Calculated properties

1. C10H14B2CdCl4N2O4 [P-1]: r2SCAN+rVV10 distance between the nearest hydrogen and oxygen atoms 0.98 Å, distance between the nearest nitrogen and hydrogen atoms 1.03 Å, distance between the nearest hydrogen and carbon atoms 1.08 Å, distance between the nearest boron and oxygen atoms 1.35 Å, C–C nearest-neighbor distance 1.38 Å, distance between the nearest hydrogen and chlorine atoms 2.07 Å
2. C18H13Cl2N3OS [P-1]: r2SCAN+rVV10 oxygen electric field gradient (Vzz) 17.6 ×10²¹ V/m², (Vxx − Vyy)/Vzz at the O site 0.77, O quadrupolar coupling magnitude 10.9 MHz, maximum oxygen nuclear quadrupole resonance (NQR) frequency 3.00 MHz, sulfur electric field gradient (Vzz) 18.0 ×10²¹ V/m², (Vxx − Vyy)/Vzz at the S site 0.93
3. MgS [R3m], phosphorus replacing sulfur, site 3a at 0 0 0.31: r2SCAN with HSE06 band edges full width at half maximum of the emission band at 300 K for electron capture at charge 0 0.46 eV
4. WMo3Se2S6 [P3m1]: r2SCAN+rVV10 hole effective mass in the ab plane 0.71 m_0, m*h,∥c 3.5 m_0
5. Cr(SeO3)F [P-1]: r2SCAN+U chromium electric field gradient (Vzz) 3.64 ×10²¹ V/m², (Vxx − Vyy)/Vzz at the Cr site 0.33, Cr quadrupolar coupling magnitude 13.2 MHz, maximum chromium nuclear quadrupole resonance (NQR) frequency 6.71 MHz, selenium electric field gradient (Vzz) -36.1 ×10²¹ V/m², (Vxx − Vyy)/Vzz at the Se site 0.17
6. Ta4Nb3W [Pmna]: DFT-r2SCAN reflectance at 450 nm 50 %, reflectance at 550 nm 48 %, reflectance at 633 nm 49 %, reflectance at 650 nm 50 %
7. PdAuZn4 [C2/m]: DFT-r2SCAN Zn quadrupolar coupling magnitude 14.0 MHz, maximum zinc nuclear quadrupole resonance (NQR) frequency 4.13 MHz
8. AuSn [P-6m2]: DFT-PBEsol single-crystal elastic constant C13 78.85 GPa, single-crystal elastic constant C33 103.1 GPa, single-crystal elastic constant C44 1.01 GPa, Hill-averaged Poisson ratio 0.483; vs experiment: AuSn (hexagonal, P63/mmc): Poisson's ratio = 0.3 (resonance)
9. ZnTi5N6 [C2/m]: DFT-r2SCAN elastic stiffness C46 6.6 GPa
10. Be3Ga8GeSi2B2As16 [P1]: DFT-r2SCAN smallest commensurate supercell area on Si(001) with at most 2% strain 59 Å², misfit strain for the best simple lattice match to Si(001) 0.3 %
11. MgCuAgAu [F-43m]: DFT-r2SCAN enthalpy of formation -0.21 eV per atom
12. Li2H6S3O [Cm]: r2SCAN+D3(BJ) V/N 13.4 Å³ per atom